Task: estimate the r2SCAN result for NdClF2 (Cmcm).
Answer: electron effective mass along the a axis 0.67 mₑ, b-axis electron effective mass 0.84 mₑ and effective electron mass in the c direction 1.9 mₑ

Task: estimate the HSE06 result for CsLi2TeCl (I4mm).
Answer: calculated bandgap energy 3.5 eV

Task: estimate the r²SCAN + spin-orbit coupling result for conduction-band electrons in CdInSbS (R3m) (remark: The undoped crystal's own electrons and holes change the coefficient by 10 μV/K or more up to 10¹⁹ per cm³ at 300 K, up to 10¹⁹ at 600 K and up to 10²⁰ at 900 K, and the second set's often at heavier doping and lower temperature too. Those values, of which some even have their sign reversed, hang on the gap, and on giving electrons and holes the same relaxation time. r2SCAN usually makes a gap too narrow. HSE06 gives these bands a gap of 0.04 eV).
Answer: maximum power factor divided by relaxation time at 300 K with a Seebeck coefficient magnitude of at least 100 μV/K 2.5 ×10¹⁰ W/(m K² s)

Task: estimate the r²SCAN+rVV10 result for a (10-13) slab of LuMg2S3 (P-3m1).
Answer: vacuum work function 3.1 eV

Task: estimate the HSE06 result for MgGa2SiN4 (I-42m).
Answer: calculated direct band gap 4.38 eV and calculated E_g^SOC 4.19 eV

Task: estimate the r²SCAN+rVV10 result for BeCN2 (Amm2).
Answer: ΔH_f -0.5 eV/atom

Q: What does r²SCAN+rVV10 shifted to the HSE06 gap give for Rb2Sc2As2O (I4/mmm)?
A: The n(E ⊥ c) at 589 nm is 2.91 and the refractive index along the c axis at 589 nm is 3.61.

Q: What does HSE06 give for Sr3TaN3 (Cmcm)?
A: The calculated direct gap E_g,dir is 1.740 eV.

Q: What does r2SCAN give for RbBeInF4 (P21/m)?
A: The volume is 18 Å^3/atom.

Q: What does PBEsol+DMFT give for Li2MnZrSe4 (P2/m) (remark: not the ground state)?
A: The largest persistent d-electron local moment in the paramagnet is 4.481 Bohr magnetons and the instantaneous d-shell moment (maximum over sites) is 4.524 Bohr magnetons.

Q: What does r²SCAN+U give for TiVO4 (C2/m)?
A: The electron DOS effective mass is 13 mₑ, the effective DOS N_c (T = 300 K) is 1.2e+21 cm^-3, the energy difference from the first conduction band to the next with the same spin is 0.01 eV, the absolute energy difference between the majority- and minority-spin conduction band edges is 0.36 eV, the m_h* is 4.5 mₑ and the hole DOS effective mass is 5.7 mₑ.

Task: estimate the HSE06 result for Sn at the In position (Sn_In) in CaIn2O4 (Fd-3m).
Answer: (0/+1) level relative to the valence band maximum 3.51 eV and (0/+1) level's depth below the conduction band minimum 0.05 eV

Q: What does r2SCAN give for arsenopyrite-type FeAsTe?
A: The volume is 18 Å^3/atom.

Q: What does Boltzmann equation in r²SCAN, with Rh's mass set to 40 give for Rh2O3(II) (temperature: 300, grain: 20, mass of: Rh, mass: 40.0)?
A: The average lattice thermal conductivity at 300 K for a grain size of 20 nm (BTE, r2SCAN, atomic mass of one element modified) is 14.34 W/m·K.

Task: estimate the r2SCAN result for Ca2Ag3ZnAl4 (P-4m2).
Answer: compression modulus 69 GPa

Task: estimate the r²SCAN+rVV10 result for NaSn(HPO4)F (Pnma).
Answer: H-site V_zz 3.30 ×10²¹ V/m², asymmetry parameter η of the H EFG tensor 0.11, size of the H NMR quadrupolar coupling C_Q 0.228 MHz, highest zero-field quadrupole resonance frequency of the H nuclei 0.177 MHz, P-site V_zz 4.72 ×10²¹ V/m² and asymmetry parameter η of the P EFG tensor 0.63

Task: estimate the r2SCAN result for a (100) slab of L10 TiGa (P4/mmm).
Answer: vacuum work function 4.5 eV

Task: estimate the r2SCAN result for CaNbIr (P4/nmm).
Answer: Ca-site V_zz -1.47 ×10²¹ V/m², asymmetry parameter η of the Ca EFG tensor 0.00, size of the Ca NMR quadrupolar coupling C_Q 1.45 MHz, highest zero-field quadrupole resonance frequency of the Ca nuclei 0.310 MHz, Nb-site V_zz 7.01 ×10²¹ V/m² and asymmetry parameter η of the Nb EFG tensor 0.00

Q: What does r2SCAN give for Mg3Ag3AuZn2 (P-62m)?
A: The Zn-site V_zz is 2.11 ×10²¹ V/m², the asymmetry parameter η of the Zn EFG tensor is 0.00, the size of the Zn NMR quadrupolar coupling C_Q is 6.24 MHz and the highest zero-field quadrupole resonance frequency of the Zn nuclei is 1.87 MHz.

Q: What does r2SCAN give for YPd4In6 (I-42m)?
A: The ΔH_f is -0.6 eV/atom.

Q: What does r²SCAN+rVV10 give for MgBeSn2P4 (I-4)?
A: The density is 3.70 g/cc, the signed distance to the hull of all other phases (positive above) is 27 meV/atom and the cohesive energy E_c is 3.68 eV/atom.

Task: estimate the r²SCAN+rVV10 result for GeS (001) with a HgCdTe2 (112) [zincblende (110)] overlayer.
Answer: work of interfacial separation 0.21 J m⁻², smallest cross-interface atomic separation 2.78 Å and interface dipole (ID) -0.08 eV

Task: estimate the r²SCAN+rVV10 result for Ba2Ca2BiAsO (I4mm) (at 600 K).
Answer: median mean free path of heat carriers 18 nm, median group velocity of heat-carrying phonons 2.1 km/s and τ_median of heat-conducting phonons 7.8 ps

Task: estimate the SevenNet-l3i5 (machine-learned potential) result for CrCdInF6 (P312).
Answer: softest optical mode frequency at q = 0 (negative if unstable) 50.01 cm-1

Task: estimate the r2SCAN result for Sc3Pt2Zn3 (P-62m).
Answer: lightness in the CIE L*a*b* color space 81, CIE 1976 a* coordinate -5, yellowness (b*) 5 and CIELAB chroma C* 8

Q: What does mBEEF give for ScZr4In (Cmmm)?
A: The density of states within about 0.2 eV of the Fermi energy is 1.060 states/eV per atom.

Q: What does r²SCAN+rVV10 give for Er2O2Se (0001) with a hexagonal ZnS (0001)A overlayer?
A: The smallest cross-interface atomic separation is 2.06 Å.

Q: What does r²SCAN+D3(BJ) give for C6H6N4O2 (P-1) (+3% biaxial strain in the (001) plane)?
A: The volume is 9 Å^3/atom.
Measurements on unstrained C6H6N4O2 (P-1) find a volume of 9.31 Å³/atom (153 K, diffraction).

Q: What does r2SCAN give for Hf5TiC5 (C2/m)?
A: The net magnetization is 0.0 Bohr magnetons per atom.

Q: What does HSE06 give for a (201) slab of melilite-type Y2Be2GeO7 (terminated by 2 O, with O beneath, from the bulk band edges)?
A: The E_vac − E_CBM is 1.1 eV.

Task: estimate the r2SCAN result for CuAuZn (I4mm).
Answer: ħω_p 9.04 eV, RMS Fermi velocity 13.0 ×10⁵ m/s, λ × ρ_0 7.88 ×10⁻¹⁶ Ω m², minimum plasma energy ħω_p 9.02 eV, highest plasma frequency ω_p in any direction 9.09 eV and resistivity–mean free path product along the best axis 7.64 ×10⁻¹⁶ Ω m²

Q: What does r2SCAN give for NiAl8 (I4/mmm)?
A: The shear elastic modulus is 41.3 GPa, the Young's modulus (Y) is 110 GPa, the Poisson coefficient is 0.33, the density is 3.37 g/cc, the hydrostatic bulk modulus is 106 GPa and the universal anisotropy is 0.20.